Formula & Symmetry & Case & Method & Remark & Result & experiment \\
\hline
Ag4 F7 Pd1 & P1, #1 & - & DFT (r2SCAN) & - & nearest neighbours (Ag–F) 2.11 Å; nearest neighbours (Pd–F) 2.11 Å & - \\
Ir1 Nb2 Pd2 & Immm, #71 & - & DFT (r2SCAN) & - & states at Fermi level with spin-orbit coupling 0.80 per eV per atom & - \\
C₆H₁₇BClN & P2₁, #4 & - & r2SCAN+rVV10 & - & distance to the next valence band 0.00 eV & - \\
Zn4OS3 & P-43m & holes & r2SCAN + spin-orbit coupling & - & Seebeck coefficient at 600 K (doping 1e+18 per cm³) 726 μV/K; Seebeck coefficient at 600 K (doping 1e+19 per cm³) 528 μV/K; Seebeck coefficient at 600 K (doping 1e+20 per cm³) 333 μV/K; Seebeck coefficient at 600 K (doping 1e+21 per cm³) 158 μV/K & - \\
O7 Tb2 Zr2 & Fd-3m, #227 & - & DFT (r2SCAN) & - & bulk modulus 181 GPa & - \\
Fe1 Rh4 Si1 Zn2 & P4/mmm, #123 & - & r2SCAN + spin-orbit coupling & - & spin magnetisation 0.51 T & - \\
Fr2TcF6 & P-3m1 & - & DFT (r2SCAN) & - & rms displacement along one axis at 0 K (Fr) 0.042 Å; rms displacement along one axis at 0 K (Tc) 0.041 Å; rms displacement along one axis at 0 K (F) 0.073 Å & - \\
Pt2 Y1 Zn1 & P4/mmm, #123 & - & PET-OMat-S (machine-learned potential) & - & energy of formation -0.8 eV/atom & - \\
Ir1 La1 Na1 Sr2 & P4/mmm, #123 & - & DFT (r2SCAN) & - & volume 40 Å³/atom & - \\
La2 Li2 Se3 & R-3m, #166 & spin-orbit: if heavy & DFT (r2SCAN) & - & resistivity at 300 K of a square wire 8 nm wide in r2SCAN, with any correction for spin-orbit coupling 58.3 μΩ cm & - \\
defect chalcopyrite HgGa₂S₄ & - & conduction electrons & r2SCAN + spin-orbit coupling & - & Seebeck coefficient at 300 K (doping 1e+18 per cm³) -300 μV/K; Seebeck coefficient at 300 K (doping 1e+19 per cm³) -126 μV/K; Seebeck coefficient at 300 K (doping 1e+20 per cm³) -34 μV/K & - \\
Ga3 Ge1 Ir4 Y2 & P-4m2, #115 & - & DFT (r2SCAN) & metallic, and in good metals electrons carry most of the heat & bulk over shear modulus 4.90; longitudinal sound speed 4.21 km/s; transverse sound speed 1.69 km/s; mean sound speed 1.91 km/s; Debye temperature 217 K; minimum lattice thermal conductivity 0.62 W/(m K) & - \\
Ti3MoIr & Cmcm & - & DFT (r2SCAN) & - & volume 16 Å³/atom & - \\
Ag1 Mg1 Pt1 Zn1 & F-43m, #216 & - & DFT (r2SCAN) & - & shear modulus 31.8 GPa; Young's modulus 87.8 GPa; Poisson ratio 0.38; density 10.5 g/cm³; hydrostatic bulk modulus 123 GPa; universal anisotropy index 7.5 & - \\
LiCaMgSiN3 & C2/m & - & PBEsol ΔSCF, scaled to measurement & - & estimated energy of Ce³⁺'s lowest 4f-5d absorption 2.47 eV & - \\
C₁₆H₆O₈Pb₂ & C2/m, #12 & fluorine substituting for oxygen (FO), 8j, frac. coords. 0.2 0.19 0.79 & hybrid DFT (HSE06) & further charges may be stable & transition level above valence band (+1/-1) 2.50 eV; transition level below conduction band (+1/-1) 0.75 eV & - \\
monoclinic HfO₂ & P2₁/c, #14 & defect pair of barium substituting for hafnium and lithium at an interstitial site (Ba_Hf–Liᵢ) & hybrid DFT (HSE06) & shallow levels aren't counted & lowest stable charge -1 e & - \\
C1 N1 Ti4 & I-4m2, #119 & 1:1 superlattice & GFN1-xTB (tight binding) & - & volume 12 Å³/atom & - \\
La1 Na1 O6 Si2 & P4/mmm, #123 & - & SevenNet-l3i5 (machine-learned potential) & - & lowest optical phonon at the zone centre (negative if imaginary) -161.6 cm⁻¹ & - \\
Au1 Ta2 Zn1 & Cmm2, #35 & - & DFT (r2SCAN) & - & permittivity at 633 nm (ε1) -4.8; permittivity at 633 nm (ε2) 21 & - \\
AgCdAlTe3 & Cm & - & r2SCAN+rVV10 & - & energy above hull 20 meV/atom; cohesive energy 3.04 eV/atom; density 5.50 g/cm³; formation energy with spin-orbit coupling -0.409 eV/atom & - \\
Ba1 La1 Si2 & Cmcm, #63 & - & DFT (r2SCAN) & - & mean Bader charge (Ba) 1.04 e; mean Bader charge (La) 1.12 e; mean Bader charge (Si) -1.08 e & - \\
O5 Te2 Zn1 & Pbcn, #60 & - & DFT (r2SCAN) & - & electron density of states mass 1.7 m_e; effective density of conduction states at 300 K 5.6e+19 per cm³; distance to the next conduction band 0.00 eV; hole mass 0.68 m_e; hole density of states mass 0.81 m_e; effective density of valence states at 300 K 1.8e+19 per cm³ & - \\
As1 In3 Se3 & Cm, #8 & vacant arsenic site (VAs) & r2SCAN+rVV10 with HSE06 band edges & further charges may be stable & unpaired electrons (charge 0) 1; unpaired electrons (charge -1) 0.00 & - \\
Ga2 La1 Ni2 Sc1(0001) slab & P-3m1, #164 & top layer half a layer of La, then NiGa & DFT (r2SCAN) & - & tensile surface stress averaged over directions 0.8 N/m & - \\
YbCd & Pm-3m & - & DFT (r2SCAN) & - & mean linear thermal expansion (1000 K) 17.7 ppm/K & - \\
marcasite FeS2 & Pnnm & - & DFT (r2SCAN) & - & shear modulus 136 GPa; Young's modulus 316 GPa; Poisson ratio 0.16; density 4.93 g/cm³; hydrostatic bulk modulus 155 GPa; universal anisotropy index 0.23 & density = 4.9 g/cm³ (marcasite), bulk modulus = 146.5 GPa (powder, high-pressure X-ray diffraction); FeS2 (pyrite, Pa-3): shear modulus = 125.7 GPa (298 K, Voigt-Reuss-Hill average), Young's modulus = 299.9 GPa, Poisson's ratio = 0.137 \\
Li5 O5 W1 & C2/m, #12 & - & r2SCAN+U & - & net moment 0.0 μB/atom & - \\
Ga1 Na3 O12 S3 & R-3, #148 & - & DFT (r2SCAN) & - & energy above hull 0.0 meV/atom; cohesive energy 4.41 eV/atom; density 3.07 g/cm³ & - \\
Co2 N1 P2 Sr1 & I4/mmm, #139 & - & DFT (r2SCAN) & - & electrons per atom (filled shells, Co 3d) 8.0; band centre from the Fermi level (filled shells, Co 3d) -2.39 eV; electrons per atom (filled shells, P 3p) 3.3; band centre from the Fermi level (filled shells, P 3p) -5.63 eV; electrons per atom (filled shells, N 2p) 4.0; band centre from the Fermi level (filled shells, N 2p) -4.99 eV & - \\
Cl1 Pb1 S2 Sb1 & P2₁/m, #11 & - & hybrid DFT (HSE06) & - & theoretical least direct gap 2.17 eV; theoretical band gap with spin-orbit coupling 1.92 eV; theoretical least direct gap with spin-orbit coupling 2.07 eV & - \\
Cl1 Lu1 O4 W1 & P-1, #2 & - & DFT (r2SCAN) & - & vibrational free energy (50 K) 62 meV/atom; vibrational free energy (100 K) 59 meV/atom; vibrational free energy (200 K) 45 meV/atom; vibrational free energy (298 K) 23 meV/atom; vibrational free energy (600 K) -82 meV/atom; vibrational free energy (1000 K) -276 meV/atom & - \\